Calculated properties

compound & symmetry & lab value & functional & remark & result \\
\hline
CrVTeBr3 & Ima2 & - & r2SCAN+U+rVV10 & - & max. atomic moment 3.37 μB; μ_0M_s 0.44 T; magnitude of the spin polarization at the Fermi level 100 %; magnetic energy difference ΔE = E$_{other}$ − E$_{FM}$ (lowest-energy other order) 9.8 meV per magnetic atom \\
Tl$_{2}$MnGeTe$_{4}$ & I$\bar{4}$2m & - & r²SCAN & - & max. atomic moment 4.39 μB; μ_0M_s 0.00 T; magnetic energy difference ΔE = E$_{other}$ − E$_{FM}$ (lowest-energy other order) -17 meV per magnetic atom \\
AgCrSe$_{2}$ & P6$_{3}$mc & AgCrSe2 (hexagonal delafossite-type, polar R3m): ordered moment = 2.53 μB (for Cr, 1.5 K, neutron powder diffraction), saturation moment per atom = 0.7 μB (single crystal, in a saturating field, pulsed-field magnetization) & r²SCAN & - & max. atomic moment 2.94 μB; μ_0M_s 0.00 T; magnetic energy difference ΔE = E$_{other}$ − E$_{FM}$ (lowest-energy other order) -2 meV per magnetic atom \\
KMnS2 & C2/c & - & r2SCAN+rVV10 & - & max. atomic moment 3.26 μB; μ_0M_s 0.00 T; magnetic energy difference ΔE = E$_{other}$ − E$_{FM}$ (lowest-energy other order) -159 meV per magnetic atom \\
ZnNiF$_{5}$ & C2 & - & r2SCAN+U & - & max. atomic moment 1.70 μB; μ_0M_s 0.15 T; magnetic energy difference ΔE = E$_{other}$ − E$_{FM}$ (lowest-energy other order) 1 meV per magnetic atom \\
MnAlSb$_{2}$O$_{6}$ & P$\bar{1}$ & - & r2SCAN+rVV10 & - & max. atomic moment 3.20 μB; μ_0M_s 0.00 T; magnetic energy difference ΔE = E$_{other}$ − E$_{FM}$ (lowest-energy other order) -25.9 meV per magnetic atom \\
YCu$_{3}$Cr$_{4}$O$_{12}$ & Im$\bar{3}$ & - & r²SCAN & - & max. atomic moment 2.08 μB; μ_0M_s 0.00 T; magnetic energy difference ΔE = E$_{other}$ − E$_{FM}$ (lowest-energy other order) -47 meV per magnetic atom \\
GdAu$_{2}$Si$_{2}$ & I4/mmm & - & r²SCAN & - & max. atomic moment 7.09 μB; μ_0M_s 0.00 T; magnitude of the spin polarization at the Fermi level 0.0 %; magnetic energy difference ΔE = E$_{other}$ − E$_{FM}$ (lowest-energy other order) -9 meV per magnetic atom \\
Ti$_{7}$F$_{27}$ & C2 & - & r2SCAN+U & the magnetic order is undecided & max. atomic moment 0.71 μB; μ_0M_s 0.02 T; magnetic energy difference ΔE = E$_{other}$ − E$_{FM}$ (lowest-energy other order) 0.0 meV per magnetic atom \\
Ba$_{2}$VH$_{6}$ & Fm$\bar{3}$m & - & r²SCAN & - & max. atomic moment 1.70 μB; μ_0M_s 0.00 T; magnetic energy difference ΔE = E$_{other}$ − E$_{FM}$ (lowest-energy other order) -12 meV per magnetic atom \\
FeO & C2/c & FeO (Fm-3m): ordered moment = 4.03 μB (for Fe, for the composition Fe₀.₉₉O, at 8 K, by neutron diffraction, on a powder) & r2SCAN+U & - & max. atomic moment 3.39 μB; μ_0M_s 0.00 T; magnetic energy difference ΔE = E$_{other}$ − E$_{FM}$ (lowest-energy other order) -52 meV per magnetic atom \\
Ba$_{4}$ZrV$_{3}$O$_{12}$ & P4mm & - & r²SCAN & - & max. atomic moment 1.36 μB; μ_0M_s 0.00 T; magnitude of the spin polarization at the Fermi level 0.0 %; magnetic energy difference ΔE = E$_{other}$ − E$_{FM}$ (lowest-energy other order) -9 meV per magnetic atom \\
PaSe & P$\bar{6}$m2 & - & r²SCAN & - & max. atomic moment 0.94 μB; μ_0M_s 0.00 T; magnitude of the spin polarization at the Fermi level 0.0 %; magnetic energy difference ΔE = E$_{other}$ − E$_{FM}$ (lowest-energy other order) -40.7 meV per magnetic atom \\
SrGeOsO$_{6}$ & P312 & - & r²SCAN & - & max. atomic moment 0.80 μB; μ_0M_s 0.00 T; magnetic energy difference ΔE = E$_{other}$ − E$_{FM}$ (lowest-energy other order) -20 meV per magnetic atom \\
CrOBr$_{2}$ & Immm & - & r2SCAN+rVV10 & - & max. atomic moment 2.04 μB; μ_0M_s 0.00 T; magnetic energy difference ΔE = E$_{other}$ − E$_{FM}$ (lowest-energy other order) -2.1 meV per magnetic atom \\
Ag2NiO2 & P-31m & - & r²SCAN & - & max. atomic moment 1.58 μB; μ_0M_s 0.00 T; magnitude of the spin polarization at the Fermi level 0.0 %; magnetic energy difference ΔE = E$_{other}$ − E$_{FM}$ (lowest-energy other order) -5 meV per magnetic atom \\
YMn2Si2 & I4/mmm & ordered moment = 2.4 μB (for Mn, 80 K, neutron powder diffraction) & r²SCAN & - & max. atomic moment 2.37 μB; μ_0M_s 0.00 T; magnitude of the spin polarization at the Fermi level 0.0 %; magnetic energy difference ΔE = E$_{other}$ − E$_{FM}$ (lowest-energy other order) -28 meV per magnetic atom \\
Fe3Co & P4/mmm & Fe3Co (phase not stated): saturation magnetisation = 2.504 T (298 K) & GGA-PBE & - & max. atomic moment 2.64 μB; μ_0M_s 2.34 T; magnitude of the spin polarization at the Fermi level 17 %; magnetic energy difference ΔE = E$_{other}$ − E$_{FM}$ (lowest-energy other order) 213 meV per magnetic atom \\
TiAu$_{2}$Zn & P4/mmm & - & r²SCAN & - & max. atomic moment 1.21 μB; μ_0M_s 0.00 T; magnitude of the spin polarization at the Fermi level 0.0 %; magnetic energy difference ΔE = E$_{other}$ − E$_{FM}$ (lowest-energy other order) -111.6 meV per magnetic atom \\
Cs$_{2}$CoO$_{3}$ & Cmcm & - & GGA-PBE & - & max. atomic moment 2.47 μB; μ_0M_s 0.00 T; magnetic energy difference ΔE = E$_{other}$ − E$_{FM}$ (lowest-energy other order) -277 meV per magnetic atom \\
K$_{2}$RuTaO$_{6}$ & Fm$\bar{3}$m & - & HSE & - & max. atomic moment 1.55 μB; μ_0M_s 0.00 T; magnetic energy difference ΔE = E$_{other}$ − E$_{FM}$ (lowest-energy other order) -104 meV per magnetic atom \\
Ba$_{3}$Os$_{2}$O$_{9}$ & R3m & - & GGA-PBE & - & max. atomic moment 0.41 μB; μ_0M_s 0.00 T; magnitude of the spin polarization at the Fermi level 0.0 %; magnetic energy difference ΔE = E$_{other}$ − E$_{FM}$ (lowest-energy other order) -2.6 meV per magnetic atom \\
UWB$_{4}$ & Cmmm & - & r²SCAN & - & max. atomic moment 1.58 μB; μ_0M_s 0.00 T; magnitude of the spin polarization at the Fermi level 0.0 %; magnetic energy difference ΔE = E$_{other}$ − E$_{FM}$ (lowest-energy other order) -25 meV per magnetic atom \\
MnBr$_{3}$ & R$\bar{3}$c & - & r2SCAN+U & - & max. atomic moment 4.20 μB; μ_0M_s 0.43 T; magnitude of the spin polarization at the Fermi level 100 %; magnetic energy difference ΔE = E$_{other}$ − E$_{FM}$ (lowest-energy other order) 36 meV per magnetic atom \\